Calculated properties

Calculations on ZnAl2Te4 (I-4) with r²SCAN yield a directionally averaged lattice thermal conductivity κ_L at room temperature of 6.459 W/(m·K), a lattice contribution to the thermal conductivity normal to the c axis at room temperature of 6.225 W/(m·K), a lattice thermal conductivity in the c direction at room temperature of 6.928 W/(m·K) and an average lattice thermal conductivity of the isotopically pure crystal at room temperature of 6.677 W/(m·K).
With PET-OMat-S (machine-learned potential), we obtain for orthorhombic GaAl₇N₈ (Cmmm) a directionally averaged lattice thermal conductivity κ_L at room temperature of 25.25 W/(m·K) and an average lattice thermal conductivity of the isotopically pure crystal at room temperature of 25.34 W/(m·K).
With PET-OMAD-S (machine-learned potential), we obtain for monoclinic Al₃PAsSb (Cm) (under 1 GPa pressure) a directionally averaged lattice thermal conductivity κ_L at room temperature of 26.48 W/(m·K) and an average lattice thermal conductivity of the isotopically pure crystal at room temperature of 26.82 W/(m·K).
Calculations on beta-BeO (under 5 GPa pressure) with PET-OMat-S (machine-learned potential) yield a directionally averaged lattice thermal conductivity κ_L at room temperature of 217.2 W/(m·K), a lattice contribution to the thermal conductivity normal to the c axis at room temperature of 170.9 W/(m·K), a lattice thermal conductivity in the c direction at room temperature of 309.9 W/(m·K) and an average lattice thermal conductivity of the isotopically pure crystal at room temperature of 219.3 W/(m·K). Measurements on BeO (P63mc) at ambient pressure find a thermal conductivity of 370 W/(m K) (300 K) and a thermal conductivity of 2.2 W/(cm K) (ceramic, 99.5% BeO). Measurements on BeO (bromellite, P63mc) at ambient pressure find a thermal conductivity of 370 W/(m K) (in the basal plane).